Simulation summary

When CeThSb₂N₂ [#99] is calculated with r²SCAN, the net spin moment is 0.00 μB/atom. When Mn₂CrHf₂N₅ [#36] is calculated with r2SCAN+rVV10, the max. atomic moment is 3.60 μB and the μ0M is 0.00 T. When wurtzite AlN [P63mc] (+3% uniaxial strain along [11-20]) is calculated with mBJ, the direction-averaged hole mass mh (harmonic mean) is 0.740 m₀. When K₇Si₃C₃₂F₂₁ [#1] is calculated with r2SCAN+rVV10, the D_calc is 2.27 g/cm3, the signed distance to the hull of all other phases (positive above) is 102 meV/atom and the E_coh is 6.10 eV atom⁻¹. When Li2ZnSiTe4 [I-42m] is calculated with r²SCAN, the formation energy per atom is -0.61 eV atom⁻¹. When Y2H3 [P42/mcm] is calculated with r²SCAN, the formation energy per atom is -0.69 eV atom⁻¹. When RbLuCdF₆ [#147] is calculated with r²SCAN, the D_calc is 6.26 g/cm3 and the E_coh is 4.71 eV atom⁻¹. When cubic BaTiO₃ (+3% strain applied along the [111] axis) is calculated with GW (G0W0 from PBE), the computed band gap is 2.97 eV. In the lab, unstrained BaTiO3 (Pm-3m) shows a band gap of 3.41 eV (thermal gap from high-temperature equilibrium conductivity (above 600 C), conductivity minimum vs PO2). We ran PET-MAD-S 1.6+D3(BJ) (machine-learned potential) on a 2D form of MoSSe [#186] (3-layer slab) and found that its cleavage energy Ecl is 0.48 J/m^2. We ran r²SCAN on B2O3 [C2] and found that its computed Eg (direct) is 7.28 eV. When rock-salt SrSe [Fm-3m] is calculated with GGA-PBEsol, the incompressibility is 45 GPa. Measurements on it find a bulk modulus of 45.2 GPa (powder). When Cs₁₂Sn₂Sb₆O [#164] is calculated with r2SCAN+rVV10, the D_calc is 4.75 g/cm3, the signed distance to the hull of all other phases (positive above) is -3 meV/atom and the E_coh is 2.43 eV atom⁻¹.